According to r²SCAN+rVV10, C7H7NO (space group #14) has a convex hull distance ΔE_hull of 192 meV/atom, an atomization energy per atom of 5.02 eV/atom and a density ρ of 1.44 g/cm3. According to r²SCAN with spin–orbit coupling, ScNi2Pt (space group P4/mmm) has an orbital moment per Ni atom (M ∥ c) of 0.027 μ_B, an orbital moment per Pt atom (M ∥ c) of 0.024 μ_B and a Pt orbital moment for magnetization along the a axis of 0.035 μ_B. At the r²SCAN+rVV10 level, SeIBr (space group #8) shows a computed lowest direct bandgap including spin-orbit interaction of 0.99 eV. At the r²SCAN+rVV10 level, InSAt (space group #14) shows an In 5s electron count per atom (filled states) of 1.0, a band center ε_5s − E_VBM of occupied In states of -5.96 eV, an In 5p electron count per atom (filled states) of 1.5, a S 3p electron count per atom (filled states) of 4.6, a band center ε_3p − E_VBM of occupied S states of -2.78 eV and an At 6p electron count per atom (filled states) of 5.2. At the r2SCAN meta-GGA level, Ba3In2Sn9 (space group Immm) shows a ħω_p of 3.55 eV, an RMS Fermi velocity of 6.28 ×10⁵ m/s, a bulk resistivity × electron mean free path of 27.0 ×10⁻¹⁶ Ω m², a lowest plasma frequency ω_p of 2.64 eV, an ω_p,max of 4.52 eV and a best-axis ρλ of 17.5 ×10⁻¹⁶ Ω m². In the lab, Na3Sn2ClF6 (R-3c) shows an optical gap of 3.88 eV (UV-vis-NIR diffuse reflectance edge). At the r²SCAN with spin–orbit coupling level, Na3Sn2ClF6 (space group R-3c) shows a r2SCAN band gap with spin-orbit coupling of 3.64 eV. According to r2SCAN meta-GGA, GeO2 (space group #40) has a C11 of 86.6 GPa, a C12 of 21.7 GPa, a C13 of 8.1 GPa, a C22 of 55.3 GPa, a C23 of 14.3 GPa and a C33 of 52.1 GPa. According to r2SCAN meta-GGA, Ca3NiC4 (space group #12) has a worst-axis resistivity scaling figure of merit ρ_0 × λ of 33.9 ×10⁻¹⁶ Ω m². According to r2SCAN meta-GGA, Nb3VMo8 (space group Immm) (remark: metallic, and in good metals electrons carry most of the heat) has a Pugh's ratio B/G of 2.35, a P-wave velocity V_P of 6.30 km s⁻¹, a sound velocity v_T (shear mode) of 3.28 km s⁻¹, a mean acoustic wave velocity of 3.67 km s⁻¹, a θ_Debye of 434 K and a lower limit of lattice thermal conductivity of 1.1 W/(m K). According to r²SCAN+rVV10, orthorhombic V3B4(001)/tetragonal InGaAs2(001) [zincblende (100)] (remark: this method failed a lab check: work of separation) has a W_sep of 2.54 J/m². At the r²SCAN+D3(BJ)-ATM level, CuSn (space group #191) shows a density of states within about 0.2 eV of the Fermi energy of 0.383 states/eV per atom. At the r²SCAN+rVV10 level, RbUSeS (space group #160) shows a ħω_p of 0.85 eV, an RMS Fermi velocity of 3.15 ×10⁵ m/s, a bulk resistivity × electron mean free path of 242 ×10⁻¹⁶ Ω m², a lowest plasma frequency ω_p of 0.21 eV, an ω_p,max of 1.03 eV and a best-axis ρλ of 166 ×10⁻¹⁶ Ω m². According to r2SCAN meta-GGA, Ti4C2As (space group #63) has a bare Drude plasma energy of 2.70 eV, a smallest principal Drude plasma energy ħω_p of 2.15 eV, a first (lowest) plasmon energy of 20.71 eV, a solar absorptance of an opaque sample of 48 %, a visible light transmittance of a 10 nm film of 28 % and a spectral width of the hyperbolic regime of 0.00 eV. Experiment gives MgTa2O6 (P42/mnm) an optical gap of 4.28 eV (at an unstated temperature, from the absorption edge in transmission, on a single crystal). At the HSE06 hybrid DFT level, MgTa2O6 (space group P42/mnm) (+3% uniaxial strain along [110]) shows a computed minimum vertical band gap of 4.388 eV, a m_h* (harmonic average over directions) of 2.157 m_0, a strain energy E_s of 11.24 meV/atom and a σ (uniaxial, tension positive) of 10.30 GPa. According to r2SCAN meta-GGA, PdAgAuSn2 (space group P4/nmm) has a mean Bader charge on palladium atoms of -0.55 e, a mean Bader charge on silver atoms of 0.06 e, a mean Bader charge on gold atoms of -0.75 e and a mean Bader charge on tin atoms of 0.62 e. At the r²SCAN+U level, KHgUBr6 (space group #163) shows a largest sphere-integrated spin magnetic moment of 1.36 μ_B. According to r²SCAN+rVV10, Ag3TaTe4 (space group #215) (for T = 600 K) has a 100 × F_cubic/F_harmonic at classical thermal displacements of 29, a percentage of the inverse lifetime of heat-carrying phonons due to four-phonon collisions of 44 and a coherences' conductivity κ_C as a percentage of total lattice thermal conductivity of 8. According to r2SCAN meta-GGA, ZnBeSe2 (space group Pmn21) (at 300 K) has a 100 × F_cubic/F_harmonic at classical thermal displacements of 18, a percentage of the inverse lifetime of heat-carrying phonons due to four-phonon collisions of 8 and a coherences' conductivity κ_C as a percentage of total lattice thermal conductivity of 0.00. According to r2SCAN meta-GGA, ScAgTiS4 (space group #74) (remark: doubtful: the gap is so narrow that the bands may be crossed or inverted) has a computed minimum vertical band gap of 0.083 eV. According to r2SCAN meta-GGA, Sr2Au4AlGe3 (space group #115) has a ħω_p of 5.09 eV, an RMS Fermi velocity of 7.37 ×10⁵ m/s, a bulk resistivity × electron mean free path of 14.6 ×10⁻¹⁶ Ω m², a lowest plasma frequency ω_p of 4.40 eV, an ω_p,max of 5.40 eV and a best-axis ρλ of 13.1 ×10⁻¹⁶ Ω m². According to r2SCAN meta-GGA, SrMgPdCu (space group #160) has a Pd 4d electron count per atom (filled states) of 9.7, a Pd 4d-band center vs. E_F (occupied states) of -2.98 eV, a Cu 3d electron count per atom (filled states) of 9.9 and a Cu 3d-band center vs. E_F (occupied states) of -2.79 eV. At the r²SCAN+rVV10 shifted to the HSE06 gap level, RbSnClF2 (space group #8) shows a static index of refraction (electronic only) of 1.72, an ε_inf of 2.95, a n at 589 nm of 1.76, a birefringence Δn at long wavelengths of 0.151, an optical anisotropy Δn (589 nm) of 0.182 and an Abbe coefficient of 23. At the HSE06 with spin–orbit coupling level, conduction-band electrons in Mg3Se2S (space group #9) shows a S (600 K, doping 1e+18 cm⁻³) of -394 uV/K, a S (600 K, doping 1e+19 cm⁻³) of -204 uV/K and a S (600 K, doping 1e+20 cm⁻³) of -73 uV/K. According to DFT (PBEsol), LiNbS3 (space group #148) has a formation energy of -1.0 eV/atom. According to r2SCAN meta-GGA, Nb6Mo5Si (space group #71) has a 400–700 nm absorption cross section per volume of a sphere in water in the small-particle limit of 9.5 μm²/μm³ and a 700–1350 nm absorption cross section per volume of a sphere in water in the small-particle limit of 3.1 μm²/μm³. At the r²SCAN+rVV10 level, Rb2HgSe2 (space group #72) shows a V/N of 35 A^3/atom. According to r2SCAN meta-GGA, Sc2RhAl (space group Fm-3m) has an imaginary part of the dielectric constant due to interband transitions at 0.5 eV of 44, an imaginary part of the dielectric constant due to interband transitions at 0.75 eV of 60, an imaginary part of the dielectric constant due to interband transitions at 1 eV of 33, an imaginary part of the dielectric constant due to interband transitions at 1.25 eV of 15, an imaginary part of the dielectric constant due to interband transitions at 1.5 eV of 9.3 and an imaginary part of the dielectric constant due to interband transitions at 2 eV of 6.3. At the HSE06 hybrid DFT level, AgCrSnCl6 (space group #149) shows a computed minimum direct band gap of 2.35 eV and a computed band gap in the presence of spin-orbit coupling of 2.04 eV. At the HSE06, with a whole hole level, PaCl5 (space group #15) (element: Cl, hole: whole) shows a Cl K-edge E_0 (first inflection, HSE06) of 2819.5 eV, a HSE06 first-peak position in Cl 1s XAS of 2820.1 eV, a HSE06 absorption cross section at the first Cl K-edge peak of 0.053 Mb and a position of the most intense feature in the chlorine K-edge spectrum with the HSE06 hybrid functional of 2826.4 eV. According to r2SCAN meta-GGA, PdSi6As2 (space group #166) has a net magnetic moment μ of 0.0 Bohr magnetons per atom. At the MS-B86bl level, TaW2Mo3 (space group #123) shows a density of states within about 0.2 eV of the Fermi energy of 0.482 states/eV per atom. At the r2SCAN meta-GGA level, La5AgZn2 (space group #72) shows a 5d-projected local density of states at the Fermi level per eV per lanthanum atom of 1.17, a 4f-projected local density of states at the Fermi level per eV per lanthanum atom of 0.12, a 4d-projected local density of states at the Fermi level per eV per silver atom of 0.060 and a 3d-projected local density of states at the Fermi level per eV per zinc atom of 0.015.